Computed values

formula & symmetry & case & theory & remark & result & experiment \\
\hline
I4/mmm ZrAl3(001) on F-43m BAs(110) & - & - & r2SCAN+rVV10 & - & shortest distance across the interface 2.34 Å; interface dipole -0.59 eV & - \\
NiO$_{6}$TaTi & P4$_{2}$nm & - & r2SCAN+U shifted to the HSE06 gap & - & ordinary refractive index at 589 nm 2.71; n$_{c}$(589 nm) 3.06 & - \\
B$_{2}$K$_{2}$O$_{6}$Zr & R$\bar{3}$m & substitutional beryllium impurity at the boron site & r2SCAN with HSE06 band edges & further charges may be stable & emission FWHM at 300 K for electron capture in charge state 0 0.79 eV & - \\
beta-InSe & P6$_{3}$/mmc & -2% [0001] uniaxial strain & GW (G0W0@HSE06) & - & computed direct gap E$_{g}$,dir 1.371 eV & unstrained InSe (P63/mmc): band gap = 1.28 eV \\
AuGaSe2 & P42/m & +1% biaxial strain in the (110) plane & DFT-HSE06 & - & minimum optical phonon frequency ω$_{min}$ at the Γ point (imaginary modes negative) 43.76 1/cm & - \\
Ru$_{2}$S$_{3}$Se & P2$_{1}$ & Se 3d core electrons, reference: 2H-NbSe2, in space group 194 & DFT-r2SCAN & - & E$_{B}$ measured from E$_{VBM}$ 54.20 eV; binding energy shift ΔE$_{B}$ 1.10 eV; initial-state shift 0.90 eV; final-state contribution to the CLS 0.20 eV & - \\
zircon LuO$_{4}$V & - & vanadium interstitial & r2SCAN with HSE06 band edges & - & zero-phonon line for electron capture in charge state +3 2.38 eV; lattice reorganization energy λ (e⁻ capture, initial q = +3) 0.64 eV; mean phonon energy ħω for electron capture at q = +3 71 meV; lower limit on the Huang–Rhys factor for electron capture by a center of charge +3 9.0; classical barrier for nonradiative electron capture in the +3 charge state 1.17 eV; emission peak energy for radiative electron capture in charge state +3 1.74 eV & - \\
CsKLi$_{4}$Rb$_{2}$Te$_{4}$ & I4mm & (001) in-plane biaxial strain of +0.75% & DFT-r2SCAN & without LO-TO splitting & ω$_{max}$(Γ) 315 1/cm & - \\
Hf$_{2}$S$_{6}$Ti & C2/m & substitutional fluorine impurity at the sulfur site, on the 4i (0.37, 0, 0.98) site & DFT-HSE06 & further charges may be stable & transition level ε(+/0) measured from the VBM 0.85 eV; transition level ε(+/0) measured down from the CBM 0.46 eV & - \\
LiTlNpI6 & P-31c & - & r2SCAN+U & - & electric field gradient (EFG) V$_{zz}$ at lithium nuclei 0.00 ×10²¹ V/m²; electric field gradient (EFG) V$_{zz}$ at thallium nuclei -2.01 ×10²¹ V/m²; electric field gradient asymmetry η at the thallium nucleus 0.00; electric field gradient (EFG) V$_{zz}$ at iodine nuclei 17.1 ×10²¹ V/m²; electric field gradient asymmetry η at the iodine nucleus 0.79; size of the I NMR quadrupolar coupling C$_{Q}$ 285 MHz & - \\
Nb$_{0.75}$V$_{2.25}$B$_{4}$ & Immm & randomly mixed alloy & DFT-r2SCAN & - & atomic volume 9.0 A^3/atom & - \\
AlAuGdLi & F$\bar{4}$3m & - & DFT-r2SCAN & - & d$_{NN}$(Gd–Au) 2.91 Å; d$_{NN}$(Li–Al) 2.91 Å; d$_{NN}$(Li–Gd) 2.91 Å & - \\
Ga$_{2}$LaMg$_{4}$ & Cmmm & - & DFT-r2SCAN & - & ε$_{2}$^inter(3 eV) 14; ε$_{2}$^inter(5 eV) 4.2 & - \\
MgO$_{8}$Ru$_{2}$ & P1 & - & DFT-HSE06 & - & maximum absolute local magnetic moment on Ru (atomic-sphere integration) 0.79 Bohr magnetons; maximum absolute local magnetic moment on O (atomic-sphere integration) 0.24 Bohr magnetons & - \\
AsBaFZn & P4/nmm & (101)-oriented surface, As-terminated, with ZnF beneath, from the bulk band edges & DFT-HSE06 & - & surface ionization potential 4.42 eV & - \\
Bi2InTe4 & R-3m & - & r2SCAN+rVV10 & - & formation enthalpy -0.28 eV/atom & - \\
Sb$_{2}$Se$_{3}$ & P2$_{1}$/c & 2D form, 2-layer stack & vdW-DF-C09 & - & CBM depth below vacuum 4.20 eV & Sb2Se3 (Pnma): surface electron affinity = 4.15 eV \\
KSb$_{2}$Se$_{6}$Tl$_{3}$ & C2/m & - & r2SCAN+rVV10 & - & atomic volume 28.4 A^3/atom & - \\
CaO$_{6}$Ru$_{2}$ & P$\bar{3}$1m & - & MACE-MPA-0 (machine-learned potential) & - & atomic volume 13.3 A^3/atom & - \\
NiPTa & P6$_{3}$/mmc & - & DFT-r2SCAN & - & phonon-limited basal-plane resistivity at 300 K 88.64 μΩ-cm; ρ$_{ph}$(300 K) along c 97.36 μΩ-cm; λ$_{e}$-ph 0.456; electron mean free path at 300 K 3.548 nm & - \\
O$_{5}$Pb$_{3}$Ti & P4mm & - & DFT-HSE06 & - & atomic volume 17.7 A^3/atom & - \\
BaTiO$_{3}$(11$\bar{2}$0) (R3m) on Ge(110) (Fd$\bar{3}$m) & - & - & r2SCAN+rVV10 & - & ideal work of separation 1.17 J/m^2; shortest distance across the interface 1.90 Å; interface dipole -1.41 eV & - \\
SnTe$_{4}$Zr & I$\bar{4}$ & - & LMBJ & - & average electron effective mass 0.69 m_0 & - \\
HfS$_{6}$Se$_{2}$Sn$_{3}$ & P3m1 & - & r2SCAN+rVV10 & - & median optical excitation energy 5.356 eV & - \\
AuCu$_{4}$Ta & F$\bar{4}$3m & - & DFT-r2SCAN & - & electric field gradient (EFG) V$_{zz}$ at tantalum nuclei 0.00 ×10²¹ V/m²; electric field gradient (EFG) V$_{zz}$ at copper nuclei -6.47 ×10²¹ V/m²; electric field gradient asymmetry η at the copper nucleus 0.00; size of the Cu NMR quadrupolar coupling C$_{Q}$ 34.4 MHz; highest NQR transition frequency for Cu 17.2 MHz; electric field gradient (EFG) V$_{zz}$ at gold nuclei 0.00 ×10²¹ V/m² & - \\
Co3SnGe2 & P-62m & - & the bands' velocities (r2SCAN, with PBEsol's spin-orbit correction) & - & plasma frequency (r2SCAN, with any SOC correction) 4.48 eV & - \\
Cl$_{6}$LiNaW & P$\bar{3}$1c & - & r2SCAN+U & - & separation of the two highest valence bands in the VBM spin channel 0.00 eV & - \\
AlAu$_{2}$InSe$_{4}$ & I$\bar{4}$ & - & r2SCAN+rVV10 & - & electric field gradient (EFG) V$_{zz}$ at indium nuclei -1.94 ×10²¹ V/m²; electric field gradient asymmetry η at the indium nucleus 0.00; size of the In NMR quadrupolar coupling C$_{Q}$ 36.2 MHz; highest NQR transition frequency for In 6.04 MHz; electric field gradient (EFG) V$_{zz}$ at aluminum nuclei -0.02 ×10²¹ V/m²; electric field gradient (EFG) V$_{zz}$ at selenium nuclei 8.13 ×10²¹ V/m² & - \\
SSc$_{4}$Se$_{3}$Te$_{2}$ & R3m & - & vdW-DF & - & directionally averaged hole effective mass (harmonic mean) 0.442 m_0 & - \\
Ca$_{2}$Ge$_{3}$PdZn$_{4}$ & P$\bar{4}$m2 & - & DFT-r2SCAN & - & reflectance trough wavelength 720 nm; reflectance at the local minimum of the reflection spectrum 40 % & - \\
Lu$_{2}$O$_{7}$Si$_{2}$ & P$\bar{1}$ & - & DFT-r2SCAN & - & m$_{h}$* at 7° from [110] 6.7 m_0; m$_{h}$* at 8° from [1$\bar{1}$0] 9.8 m_0 & - \\
Ca$_{2}$CuPt$_{3}$Si$_{4}$ & P$\bar{4}$m2 & - & DFT-r2SCAN & - & superconducting gap Δ 0.20 meV; relative spread of SC gap values 46 %; superconducting London penetration depth 50 nm; coherence length 430 nm; electronic heat capacity coefficient renormalised by electron-phonon coupling 13 mJ/(K² mol of formula units); N_↑(E$_{F}$) + N_↓(E$_{F}$) 0.37 per eV per atom & - \\